Computed values

compound  symmetry  case  theory  remark  result  experimental value
ordered Zr0.5Ti0.5O2  C2  ε_biax = +3% in the (001) plane  DD-PBE0  -  calculated minimum direct energy gap 5.329 eV  unstrained Zr0.5Ti0.5O2 (alloy, Pbcn): band gap = 3.65 eV (diffuse reflectance at room temperature)
SrRuP  P4/nmm  -  r²SCAN+rVV10  -  energy per unit area required to peel a layer from the bulk 61.2 meV/Å²; energy cost per atom of exfoliating a layer 164 meV atom⁻¹; monolayer density of states at the Fermi level 0.61 per eV per atom; monolayer work function 3.13 eV; monolayer total magnetic moment 0.59 μB per formula unit  -
ScCr5N6  C2/m  at 4 GPa  r²SCAN  -  net magnetic moment μ 1.2 μ_B/atom  -
Sr2Sb2O2Se3  C2/m  electrons as charge carriers  r²SCAN + spin-orbit coupling  The undoped crystal's own electrons and holes change the coefficient by 10 μV/K or more up to 10¹⁸ per cm³ at 900 K, and the second set's often at heavier doping and lower temperature too. Those values hang on the gap, and on giving electrons and holes the same relaxation time. r2SCAN usually makes a gap too narrow. HSE06 gives these bands a gap of 1.12 eV  Seebeck coefficient at 600 K and a carrier concentration of 1e+18 cm⁻³ -595 uV/K; Seebeck coefficient at 600 K and a carrier concentration of 1e+19 cm⁻³ -398 uV/K; Seebeck coefficient at 600 K and a carrier concentration of 1e+20 cm⁻³ -214 uV/K; Seebeck coefficient at 600 K and a carrier concentration of 1e+21 cm⁻³ -80 uV/K  -